First-principles data

[r2SCAN meta-GGA] Bi2NiO6 (P42/mnm), (111) surface plane: surface energy = 0.96 J/m2
[r2SCAN+U] AgFeMo2O8 (P2/c): largest atomic moment = 3.92 μB, magnetisation = 0.00 T, lead of parallel spins over the best other order = -3 meV per magnetic atom
[r2SCAN meta-GGA] Rb4Pa3NpO12 (Im-3m): energy of formation = -3.25 eV/atom
[the study of a defect (r2SCAN, against HSE06's band edges)] GaHf2TaO8 (Imm2), hydrogen at an interstitial site: defect's formation energy in mid-gap, under the growth that favours it = 0.20 eV
[r2SCAN meta-GGA] TbNiSn (Pnma): resistivity times mean free path along worst axis = 25.0 ×10⁻¹⁶ Ω m²
[r2SCAN meta-GGA] Y2Ni3RhGe4 (P-4m2): plasma frequency = 3.55 eV, rms Fermi velocity = 4.19 ×10⁵ m/s, resistivity times mean free path = 17.4 ×10⁻¹⁶ Ω m², lowest plasma frequency = 2.87 eV, highest plasma frequency = 3.85 eV, resistivity times mean free path along best axis = 14.8 ×10⁻¹⁶ Ω m²
[r2SCAN+rVV10] Ba2Bi3 (Immm), (101) surface plane, outermost layer Bi, subsurface Ba: work function = 3.29 eV
[HSE06 + spin-orbit coupling] HgBeSe2 (I-42d), holes: Seebeck coefficient at 300 K (doping 1e+18 per cm³) = 480 μV/K, Seebeck coefficient at 300 K (doping 1e+19 per cm³) = 290 μV/K, Seebeck coefficient at 300 K (doping 1e+20 per cm³) = 134 μV/K, Seebeck coefficient at 300 K (doping 1e+21 per cm³) = 48 μV/K
[r2SCAN+rVV10] P63/mmc Os(10-10) on I4/mmm Ba2SnO4(001): shortest distance across = 2.17 Å, interface dipole = 4.05 eV
[HSE06 hybrid DFT] SrFe2PAs (I4mm), neutral iron-site vacancy, 25-atom cell, from the pure elements (remark: doubtful: it includes the strain energy of another functional's geometry): defect formation energy = 0.05 eV
[r2SCAN meta-GGA] Li3Pa3ZrSe8 (R-3m): volume = 24.6 Å³/atom
[TM] A15 V3Si (Pm-3n): volume = 12.8 Å³/atom; vs experiment: volume = 13.03 Å³/atom (diffraction)